DFT results

Within r2SCAN, NaAg3Ge2O6 (P1) is found to have a ΔEf of -1.20 eV atom⁻¹.

hexagonal Tm (10-11) grown on tetragonal SnO2 (110) was studied in r²SCAN+rVV10, where its d_min (film–substrate) equals 2.09 Å and its interface dipole Δ equals -2.20 eV.

BaBiAs2 (C2/m) was studied in r²SCAN+rVV10, where its density of states at the Fermi energy equals 0.11 per eV per atom.

beta-AlH3 was studied in r2SCAN, where its ⟨V_Bader⟩(Al) equals 4.5 Å³ and its ⟨V_Bader⟩(H) equals 11.3 Å³.

CaNi4Zn (F-43m) was studied in r2SCAN, where its dNN(Ni–Ni) equals 2.40 Å, its Ca–Ni nearest-neighbor distance equals 2.84 Å and its Ni–Zn nearest-neighbor distance equals 2.84 Å.

Within r²SCAN shifted to the HSE06 gap, K2(O2)Cl (I4/mmm) is found to have a static refractive index n(0) of 1.53, an optical dielectric constant of 2.36, an optical constant n at 589 nm of 1.55, a long-wavelength birefringence of 0.114, a birefringence at 589 nm of 0.121 and a photon energy hν at the 1 per micron onset of direct absorption of 4.25 eV.

Within r2SCAN, Nb54C (P4/mmm) (no spin) is found to have a mass density of 8.50 g cm⁻³, a cohesive energy (E_coh) of 6.44 eV atom⁻¹ and a DOS at the Fermi level of 1.372 per eV per atom.

Within r2SCAN, phase Egg (AlSiO3(OH)) is found to have an rms vibrational amplitude of aluminum along a single axis at T = 298 K of 0.056 Å, an rms vibrational amplitude of hydrogen along a single axis at T = 298 K of 0.121 Å, an rms vibrational amplitude of silicon along a single axis at T = 298 K of 0.055 Å and an rms vibrational amplitude of oxygen along a single axis at T = 298 K of 0.061 Å.

The (010) surface of In2GaP2As (Cm) (6.1 Å film) was studied in HSE06, where its mean NN distance equals 2.437 Å, its vertical distance between the film's topmost and bottommost nuclei equals 4.735 Å and its shortest interatomic distance d_min equals 2.320 Å.

Within r2SCAN, SrZnGe2 (Cmcm) is found to have a mean net atomic charge of Sr from Bader analysis of 1.38 e, a mean net atomic charge of Zn from Bader analysis of 0.03 e and a mean net atomic charge of Ge from Bader analysis of -0.71 e.

Within GW (G₀W₀@r²SCAN), MgTe (P42/mnm) is found to have a theoretical min. direct gap of 4.039 eV. Experimentally, MgTe (F-43m) has a band gap of 3.6 eV.

monoclinic SrNb2O6 (at 300 K) was studied in r2SCAN, where its median MFP of heat-carrying phonons equals 22 nm, its median group speed of heat-conducting phonon modes equals 3.0 km/s and its thermal-conductivity-weighted median phonon lifetime equals 6.7 ps.

Ca(H2PO4)2·H2O (P-1) was studied in r²SCAN+rVV10, where its effective electron mass at 5° to the a direction equals 0.54 m₀, its electron effective mass m* along a direction tilted 8° from the reciprocal axis b* equals 0.56 m₀ and its electron mass 4° off the ab-plane normal equals 0.69 m₀.

Within r²SCAN+SOC, holes in Ba2CdB6O12 (R-3) is found to have a thermopower S with 1e+18 carriers/cm³ at 300 K of 735 uV/K, a thermopower S with 1e+19 carriers/cm³ at 300 K of 536 uV/K, a thermopower S with 1e+20 carriers/cm³ at 300 K of 338 uV/K and a thermopower S with 1e+21 carriers/cm³ at 300 K of 140 uV/K.

Within r²SCAN+rVV10, BaGa2Te2S2 (Cccm) (at 300 K) is found to have a third-order anharmonic force in classically sampled thermal configurations as a percent of the harmonic force of 19, a percentage contribution of four-phonon processes to the scattering of heat-carrying phonons of 11 and a percentage contribution of tunneling to thermal conductivity of 6.

Within PBEsol, RbLiS (P-6m2) (on the lattice of RbLiSe) is found to have a mean NN distance of 2.870 Å and a mean bond length between the S site and its 3 nearest neighbours of 2.532 Å.

ordered Ti0.25Zr0.75S0.25Se1.75 (P3m1) was studied in rVV10, where its V/N equals 24.8 Å³ per atom.

Within r2SCAN, Zr3Ir6Si5 (Pmmn) is found to have a ρλ along the worst axis of 36.5 ×10⁻¹⁶ Ω m².

Within HSE06, the (001) surface of CH3NH3AsO2·H2O (P21) (ending in H (out of 3 H) over O, from the bulk band edges) is found to have an E_vac − E_VBM of 5.93 eV.

Within r2SCAN, BeCN2 (I-42d) (at 600 K) is found to have a third-order anharmonic force in classically sampled thermal configurations as a percent of the harmonic force of 20, a percentage contribution of four-phonon processes to the scattering of heat-carrying phonons of 20 and a percentage contribution of tunneling to thermal conductivity of 9.

KC2N3 (P21/c) was studied in r2SCAN, where its VB1–VB2 splitting equals 0.00 eV.

Within r2SCAN, Na2W2O7 (Cmce) is found to have a hull distance of 0.0 meV atom⁻¹, a cohesive energy (E_coh) of 5.79 eV atom⁻¹, a mass density of 5.53 g cm⁻³ and a spin-orbit-corrected formation energy per atom of -2.328 eV atom⁻¹. Experiment gives it a formation enthalpy of -2401 kJ/mol.

Within r2SCAN, Sr2Mg3Ga (R-3m) is found to have an absorption cross section per unit volume of a small sphere in water from 400 to 700 nm of 32 μm²/μm³ and an absorption cross section per unit volume of a small sphere in water from 700 to 1350 nm of 4.6 μm²/μm³.

Zr2ZnN (Cmcm) was studied in WC, where its theoretical energy band gap equals 0.00 eV.